Calculated properties

Formula; Space group; lab value; Method; Result
C5H5NO3SZn; No. 14; -; r2SCAN+rVV10 shifted to the HSE06 gap; "refractive index at long wavelengths 1.74; electronic permittivity 3.04; refractive index at 589 nm 1.78; birefringence at long wavelengths 0.166; birefringence at 589 nm 0.181; Abbe number 32"
Hg2Ni2OF6; Fd-3m; -; r2SCAN+U shifted to the HSE06 gap; "refractive index at long wavelengths 1.83; electronic permittivity 3.33; refractive index at 589 nm 1.88; onset of direct absorption at 1 per μm 3.38 eV; calculated onset above band gap 1.27 eV; onset of direct absorption at 10 per μm 4.38 eV"
BaZr4(AsO4)6; R-3; -; r2SCAN shifted to the HSE06 gap; "refractive index at long wavelengths 1.71; electronic permittivity 2.92; refractive index at 589 nm 1.73; birefringence at long wavelengths 0.023; birefringence at 589 nm 0.024; Abbe number 46"
BaBS3; No. 1; -; r2SCAN+rVV10 shifted to the HSE06 gap; "refractive index at long wavelengths 2.16; electronic permittivity 4.67; refractive index at 589 nm 2.26; birefringence at long wavelengths 0.241; birefringence at 589 nm 0.281; Abbe number 16"
K2InGaO4; No. 82; -; r2SCAN shifted to the HSE06 gap; "refractive index at long wavelengths 1.74; electronic permittivity 3.02; refractive index at 589 nm 1.77; birefringence at long wavelengths 0.037; birefringence at 589 nm 0.035; Abbe number 26"
Ag2S2O7; C2/m; -; r2SCAN shifted to the HSE06 gap; "refractive index at long wavelengths 1.70; electronic permittivity 2.89; refractive index at 589 nm 1.72; birefringence at long wavelengths 0.010; birefringence at 589 nm 0.011; Abbe number 54"
Li2Sn3Br8; C2/m; -; r2SCAN+rVV10 shifted to the HSE06 gap; "refractive index at long wavelengths 2.14; electronic permittivity 4.60; refractive index at 589 nm 2.26; birefringence at long wavelengths 0.033; birefringence at 589 nm 0.036; Abbe number 13"
Rb2TlMn2Cl7; No. 139; -; r2SCAN+U+rVV10 shifted to the HSE06 gap; "refractive index at long wavelengths 1.79; electronic permittivity 3.20; refractive index at 589 nm 1.82; birefringence at long wavelengths 0.005; birefringence at 589 nm 0.007; Abbe number 34"
Li4MnSbO6; No. 5; -; r2SCAN+U shifted to the HSE06 gap; "refractive index at long wavelengths 1.88; electronic permittivity 3.52; refractive index at 589 nm 1.92; birefringence at long wavelengths 0.133; birefringence at 589 nm 0.151; Abbe number 26"
SrAl2Te4; No. 66; -; r2SCAN+rVV10 shifted to the HSE06 gap; "refractive index at long wavelengths 2.59; electronic permittivity 6.70; refractive index at 589 nm 2.80; birefringence at long wavelengths 0.191; birefringence at 589 nm 0.245; onset of direct absorption at 1 per μm 3.20 eV"
Li3PtRh3O8; No. 166; -; r2SCAN shifted to the HSE06 gap; "refractive index at long wavelengths 2.39; electronic permittivity 5.71; refractive index at 589 nm 2.50; birefringence at long wavelengths 0.341; birefringence at 589 nm 0.391; Abbe number 16"
C15H7FO2; No. 2; -; r2SCAN+rVV10 shifted to the HSE06 gap; "refractive index at long wavelengths 1.98; electronic permittivity 3.93; refractive index at 589 nm 2.13; birefringence at long wavelengths 0.723; birefringence at 589 nm 0.906; Abbe number 7.0"
CsCuCl3; No. 12; CsCuCl3 (P6122): refractive index = 1.75 (powder, at 589 nm, in the basal plane, grain immersion); r2SCAN+rVV10 shifted to the HSE06 gap; "refractive index at long wavelengths 1.82; electronic permittivity 3.32; refractive index at 589 nm 1.90; birefringence at long wavelengths 0.110; birefringence at 589 nm 0.151; onset of direct absorption at 1 per μm 2.56 eV"
Ga2TeS2; No. 9; -; r2SCAN+rVV10 shifted to the HSE06 gap; "refractive index at long wavelengths 2.55; electronic permittivity 6.50; refractive index at 589 nm 2.74; birefringence at long wavelengths 0.075; birefringence at 589 nm 0.096; onset of direct absorption at 1 per μm 2.78 eV"
C2H4N4O; No. 14; -; r2SCAN+rVV10 shifted to the HSE06 gap; "refractive index at long wavelengths 1.71; electronic permittivity 2.94; refractive index at 589 nm 1.74; birefringence at long wavelengths 0.481; birefringence at 589 nm 0.519; Abbe number 35"
Y6OsI10; No. 2; -; r2SCAN+rVV10 shifted to the HSE06 gap; "refractive index at long wavelengths 2.61; electronic permittivity 6.83; refractive index at 589 nm 2.76; birefringence at long wavelengths 0.277; birefringence at 589 nm 0.375; onset of direct absorption at 1 per μm 0.75 eV"